Calculated properties

compound	symmetry	system	observed	theory	remark	result
delafossite PdCoO₂	-	uniaxial strain ε = +0.75% along [1-100]	unstrained PdCoO2 (R-3m): Sommerfeld coefficient 1.28 mJ/(mol K²)	PBEsol+DMFT	-	electronic heat capacity coefficient γ 1.308 mJ/(mol K²)
Sc₂Fe₃Ge	P6₃/mmc	-	-	DFT (r2SCAN)	-	energy above hull 44 meV/atom; cohesive energy 4.71 eV/atom; states at Fermi level 0.18 per eV per atom; unenhanced Sommerfeld coefficient 2.58 mJ/(mol K²); density 6.11 g/cm³
Dy₅Bi₃	Pnma	-	-	r2SCAN+rVV10	4f levels left out	energy above hull 0.0 meV/atom; states at Fermi level 0.68 per eV per atom; unenhanced Sommerfeld coefficient 12.80 mJ/(mol K²); density 10.41 g/cm³; formation energy with spin-orbit coupling -0.854 eV/atom
Ti₆AlBi₂	P-62m	-	-	DFT (r2SCAN)	-	energy above hull 35 meV/atom; cohesive energy 4.28 eV/atom; states at Fermi level 0.25 per eV per atom; unenhanced Sommerfeld coefficient 5.31 mJ/(mol K²); density 7.04 g/cm³; formation energy with spin-orbit coupling -0.230 eV/atom
ZrTe₂	C2/m	-	ZrTe2 (P-3m1): heat capacity 74.1 J/(mol K) (298.15 K, low-temperature calorimetry), standard entropy 124.2 J/(mol K) (298.15 K, low-temperature calorimetry)	DFT (PBEsol)	-	lowest optical phonon at the zone centre (negative if imaginary) 48.84 cm⁻¹; mean linear thermal expansion coefficient at 300 K 14.04 10⁻⁶/K; mean Grüneisen parameter at 300 K 1.135; heat capacity at constant pressure at 300 K 74.28 J/(mol K); entropy at 298.15 K 128.82 J/(mol K)
Pd₈Cu₂Au₃	P2/m	-	-	DFT (r2SCAN)	-	energy above hull 92 meV/atom; cohesive energy 3.91 eV/atom; states at Fermi level 1.03 per eV per atom; unenhanced Sommerfeld coefficient 31.5 mJ/(mol K²); density 12.98 g/cm³; formation energy with spin-orbit coupling -0.004 eV/atom
CoTe₅	Cmmm	-	-	PBEsol+DMFT	-	electronic heat capacity coefficient γ 10.782 mJ/(mol K²)
MgP2O6	C2/c	-	-	DFT (r2SCAN)	-	vibrational entropy (50 K) 6.3 J/(mol K); vibrational entropy (100 K) 27.9 J/(mol K); vibrational entropy (200 K) 80.1 J/(mol K); vibrational entropy (298 K) 128.7 J/(mol K); vibrational entropy (600 K) 244.8 J/(mol K); vibrational entropy (1000 K) 347.4 J/(mol K)
V₁₀Ge₆C	P-31m	-	-	DFT (r2SCAN)	-	energy above hull 0.0 meV/atom; cohesive energy 5.05 eV/atom; states at Fermi level 0.69 per eV per atom; unenhanced Sommerfeld coefficient 27.7 mJ/(mol K²); density 7.15 g/cm³
Ca₃Rh₂Pd₂As₄	P-3m1	-	-	DFT (r2SCAN)	-	energy above hull 36 meV/atom; cohesive energy 4.29 eV/atom; states at Fermi level 0.51 per eV per atom; unenhanced Sommerfeld coefficient 13.3 mJ/(mol K²); density 6.15 g/cm³
TiAu₂Zn	P4/mmm	using the ScAu₂Zn cell parameters	-	PBEsol+DMFT	-	electronic heat capacity coefficient γ 18.064 mJ/(mol K²)
ScMgAg2	Fm-3m	-	-	DFT (r2SCAN)	-	energy above hull 0.0 meV/atom; cohesive energy 3.13 eV/atom; states at Fermi level 0.61 per eV per atom; unenhanced Sommerfeld coefficient 5.72 mJ/(mol K²); density 6.26 g/cm³
Pd3Hf	Pm-3m	-	-	PET-OMAD-S (machine-learned potential)	-	mean linear thermal expansion coefficient at 300 K 11.17 10⁻⁶/K; mean Grüneisen parameter at 300 K 2.290; heat capacity at constant pressure at 300 K 98.24 J/(mol K); entropy at 298.15 K 146.68 J/(mol K)
Cu₃Ag	Pmmm	-	-	DFT (r2SCAN)	-	energy above hull 86 meV/atom; cohesive energy 3.55 eV/atom; states at Fermi level 0.27 per eV per atom; unenhanced Sommerfeld coefficient 2.56 mJ/(mol K²); density 9.56 g/cm³
VWHf₂C₄	R-3m	-	-	PBEsol+DMFT	-	electronic heat capacity coefficient γ 8.024 mJ/(mol K²)
K₄CdAs₂	R-3m	-	-	DFT (PBEsol)	-	entropy at 298.15 K 326.27 J/(mol K)
K₃Pb₂PaS₆	C2/m	-	-	r2SCAN+rVV10	-	isochoric heat capacity (50 K) 109 J/(mol K); isochoric heat capacity (100 K) 204 J/(mol K); isochoric heat capacity (200 K) 268 J/(mol K); isochoric heat capacity (298 K) 284 J/(mol K); isochoric heat capacity (600 K) 295 J/(mol K); isochoric heat capacity (1000 K) 298 J/(mol K)
Hf₃NbSn₂C₂	P3m1	-	-	DFT (r2SCAN)	-	energy above hull 16 meV/atom; cohesive energy 6.65 eV/atom; states at Fermi level 0.45 per eV per atom; unenhanced Sommerfeld coefficient 8.48 mJ/(mol K²); density 10.93 g/cm³; formation energy with spin-orbit coupling -0.740 eV/atom
BaSrAl4	Imm2	-	-	DFT (r2SCAN)	-	energy above hull 12 meV/atom; cohesive energy 3.32 eV/atom; states at Fermi level 0.13 per eV per atom; unenhanced Sommerfeld coefficient 1.80 mJ/(mol K²); density 3.51 g/cm³
YNiIn₆	P4/mmm	-	-	DFT (r2SCAN)	-	energy above hull 134 meV/atom; cohesive energy 3.10 eV/atom; states at Fermi level 0.35 per eV per atom; unenhanced Sommerfeld coefficient 6.64 mJ/(mol K²); density 7.35 g/cm³
ordered V₃Sn₀.₅Ge₀.₅	Pm-3	-	-	DFT (r2SCAN)	-	energy above hull 40 meV/atom; cohesive energy 4.62 eV/atom; states at Fermi level 1.30 per eV per atom; unenhanced Sommerfeld coefficient 12.28 mJ/(mol K²); density 7.26 g/cm³; formation energy with spin-orbit coupling -0.226 eV/atom
Ru₂AgNiAl₄	P4mm	-	-	PBEsol+DMFT	-	electronic heat capacity coefficient γ 8.064 mJ/(mol K²)
Sc₃OsZn₂	Cmmm	-	-	DFT (r2SCAN)	-	energy above hull 0.0 meV/atom; cohesive energy 4.34 eV/atom; states at Fermi level 0.40 per eV per atom; unenhanced Sommerfeld coefficient 5.58 mJ/(mol K²); density 7.10 g/cm³; formation energy with spin-orbit coupling -0.475 eV/atom
SrMg₁₁	I4₁/amd	-	-	DFT (r2SCAN)	-	energy above hull 11 meV/atom; cohesive energy 1.75 eV/atom; states at Fermi level 0.32 per eV per atom; unenhanced Sommerfeld coefficient 8.9 mJ/(mol K²); density 1.93 g/cm³
NiAl₃ co-doped with Co (2 of 8 Ni sites) and Sb (7 of 24 Al sites)	-	-	-	DFT (r2SCAN)	it fails the test of stability	volume change on forming from the elements -10.20 %; heat of formation -0.1964 eV/atom; energy above competing phases 0.2757 eV/atom
ZrPdAl	P-62m	-	-	DFT (r2SCAN)	-	energy above hull 0.0 meV/atom; cohesive energy 5.26 eV/atom; states at Fermi level 0.30 per eV per atom; unenhanced Sommerfeld coefficient 2.16 mJ/(mol K²); density 7.03 g/cm³
Ti6Bi2N	-	(0001) film, about 14 Å thick (on the ordered crystal's own axes)	-	PBEsol+DMFT	-	electronic heat capacity coefficient γ 43.848 mJ/(mol K²)
LaAg₂O₄	C2/c	-	-	DFT (r2SCAN)	-	vibrational entropy (50 K) 14.0 J/(mol K); vibrational entropy (100 K) 48.3 J/(mol K); vibrational entropy (200 K) 114.8 J/(mol K); vibrational entropy (298 K) 168.7 J/(mol K); vibrational entropy (600 K) 278.6 J/(mol K); vibrational entropy (1000 K) 365.4 J/(mol K)
Ti₄Zn	I4/mmm	biaxial ε_∥ = -1.2%, (100) plane	-	PBEsol+DMFT	-	electronic heat capacity coefficient γ 17.945 mJ/(mol K²)
Ti2Si	I4/mcm	-	-	first-order quasi-harmonic phonons in HSE06 (with r2SCAN's k-mesh correction)	-	mean linear thermal expansion at 300 K by HSE06 7.4 10⁻⁶/K; mean linear thermal expansion from 300 to 1000 K by HSE06 8.3 10⁻⁶/K; mean Grüneisen parameter at 300 K by HSE06 1.46; thermal pressure coefficient at 300 K by HSE06 3.44 MPa/K; Reuss bulk modulus at 300 K by HSE06 152.5 GPa; heat capacity at constant pressure at 300 K by HSE06 65.7 J/(mol K)
CaAl₂O₄	P6₃	-	CaAl2O4 (P21/c): heat capacity 120.6 J/(mol K) (298 K)	r2SCAN, harmonic, at constant volume	-	harmonic heat capacity at 298 K by r2SCAN 119.7 J/(mol K)
Fe₂Co₃	-	(0001)-oriented slab, roughly 10 Å in thickness, a {111} face of the cubic parent, outermost iron substituted with nickel	-	PBEsol+DMFT	-	electronic heat capacity coefficient γ 55.75 mJ/(mol K²)